Simulation summary

Formula; Space group; System; Functional; Remark; Result; measured
intermetallic Y₄Pd₂Ag; R3̄m; -; r²SCAN; -; ρλ product along the least favorable axis 17.7 ×10⁻¹⁶ Ω m²; -
Tl₃PmHo₂Se₆ (thallium promethium holmium selenide); C2/m; -; r2SCAN+rVV10; 4f levels left out; calculated band gap Eg 1.41 eV; -
lanthanum disulphide (LaS₂); Pnma; holes; r2SCAN + SOC; The undoped crystal's own electrons and holes change the coefficient by 10 μV/K or more up to 10¹⁸ per cm³ at 900 K, and the second set's often at heavier doping and lower temperature too. Those values hang on the gap, and on giving electrons and holes the same relaxation time. r2SCAN usually makes a gap too narrow. HSE06 gives these bands a gap of 1.30 eV; "Seebeck coefficient at 900 K and a carrier concentration of 1e+18 cm⁻³ 464 μV K⁻¹; Seebeck coefficient at 900 K and a carrier concentration of 1e+19 cm⁻³ 496 μV K⁻¹; Seebeck coefficient at 900 K and a carrier concentration of 1e+20 cm⁻³ 301 μV K⁻¹; Seebeck coefficient at 900 K and a carrier concentration of 1e+21 cm⁻³ 107 μV K⁻¹"; -
Pt₂Si₃ (platinum silicide); P6₃/mmc; point defect V_Si⁰, under Si-rich growth conditions, lattice site 4f (1/3, 2/3, 0.56); r²SCAN; -; formation energy E_f 0.60 eV; -
Sn₄SeS₃; Cm; ordered Cm structure with 50% unlike-atom pairs; evGW0@r2SCAN; -; calculated band gap Eg 0.59 eV; SnS0.75Se0.25 (alloy, orthorhombic, Pnma): smallest direct gap 1.2 eV (film, UV-Vis transmission)
intermetallic CaIn; I4/mmm; -; r²SCAN; -; "Drude plasma frequency 4.00 eV; RMS Fermi velocity 6.58 ×10⁵ m/s; bulk resistivity × electron mean free path 21.3 ×10⁻¹⁶ Ω m²; lowest plasma frequency ωp 2.87 eV; maximum plasma frequency 5.61 eV; product of bulk resistivity and mean free path (ρ0λ) along the optimal axis 10.9 ×10⁻¹⁶ Ω m²"; -
CH₃Br; P2₁/c; -; PBEsol+D3(BJ); -; E_f -0.26 eV/atom; -
YBS3O12; C2/c; Mg on Y's site; r2SCAN with HSE06 band edges; further charges may be stable; "(1-/0) thermodynamic transition level above the valence band edge 2.07 eV; (1-/0) thermodynamic transition level below the conduction band edge 5.49 eV"; -
InRuO₄ (indium ruthenium oxide); P2₁/c; T/K = 600; r²SCAN; -; "median free path ℓ of the phonons that carry heat 24 nm; v_median of heat-carrying phonons 3.3 km s⁻¹; median lifetime of the phonons responsible for heat conduction 6.4 ps"; -
P6₃/mmc Ta₄AlC₃(0001)/P6₃/mmc WS₂(0001); -; -; r2SCAN+rVV10; this method failed a lab check: work of separation; work of separation per unit area 2.13 J m-2; -
monolayer PtTe₂/Tl(101̄0) interface; -; -; r2SCAN+rVV10; -; "unrelaxed W_sep 0.550 J m-2; interfacial separation d_int 2.74 Å; work function Φ of the contact 3.66 eV; change in vacuum level upon adsorption of the 2D material 0.811 eV"; -
SrLa₃Te₄ (strontium lanthanum telluride); Cmmm; (201) facet, SrLa₃Te₄ termination above SrLa₃Te₄; r2SCAN+rVV10; -; work function φ 2.80 eV; -